We ran r²SCAN+rVV10 on tetragonal HfGeS in P4/nmm and found that its mean atomic volume is 17 A^3/atom. As measured, it has a volume of 17.25 Å³/atom (diffraction).
We ran r²SCAN on orthorhombic Ti$_2$NiPd in Pmm2 and found that its mean atomic volume is 14 A^3/atom.
We ran r²SCAN on CaGeO$_3$ perovskite in Pnma (300 K) and found that its median mean free path of heat carriers is 32 nm, its median group speed of heat-conducting phonon modes is 4.1 km s⁻¹ and its median lifetime of the phonons responsible for heat conduction is 7.4 ps.
We ran r²SCAN on hexagonal Ta$_4$AuZnC$_2$ in P-6m2 and found that its number of 2p electrons per carbon atom in filled states is 3.3 and its occupied C 2p band center relative to the Fermi level is -5.18 eV.
We ran r²SCAN and r²SCAN+rVV10 on monoclinic Pt$_2$SnO$_6$ in C2/m and found that its total (electronic + ionic) dielectric constant is 10.
We ran HSE06 on a substitutional Ga atom neighboring a substitutional N atom in Ge and found that its spin magnetic moment in the 0 charge state is 0 Bohr magnetons, its spin magnetic moment in the -1 charge state is 1 Bohr magnetons and its spin magnetic moment in the -2 charge state is 0 Bohr magnetons.
We ran r²SCAN on BaPaNbO6 in P-31c and found that its ⟨q$_{Bader}$⟩(Ba) is 1.70 e, its ⟨q$_{Bader}$⟩(Pa) is 2.93 e, its ⟨q$_{Bader}$⟩(Nb) is 2.83 e and its ⟨q$_{Bader}$⟩(O) is -1.24 e.
When AgInO(SO4) in C2/c is calculated with r²SCAN, the number of 4d electrons per silver atom in filled states is 9.9, the occupied Ag 4d band center relative to the valence band maximum is -1.30 eV, the number of 5s electrons per indium atom in filled states is 0.6, the occupied In 5s band center relative to the valence band maximum is -5.94 eV, the number of 5p electrons per indium atom in filled states is 0.7 and the occupied In 5p band center relative to the valence band maximum is -5.37 eV.
We ran r²SCAN on Mg2FeRuAs2 in #12 and found that its plasma energy is 1.48 eV, its √⟨v_F²⟩ is 1.73 ×10⁵ m/s, its ρ·λ is 42.1 ×10⁻¹⁶ Ω m², its minimum plasma frequency is 1.24 eV, its ω$_p$,max is 1.77 eV and its electrical resistivity times electron mean free path (ρ·λ) for transport along the best axis is 31.7 ×10⁻¹⁶ Ω m².
We ran rSCAN on rhombohedral CaAl$_2$P$_2$ in R-3m and found that its computed bandgap is 0.5 eV.
When Sc3MnPt4 in P4/mmm is calculated with r²SCAN, the logarithmic derivative of the magnetic moment with respect to volume is 0.29 and the B is 153 GPa.
We ran r²SCAN on tetragonal La$_2$PdGa$_4$Al$_3$ in P-4m2 and found that its interband contribution to ε$_2$ at 3 eV is 14 and its interband contribution to ε$_2$ at 5 eV is 8.1.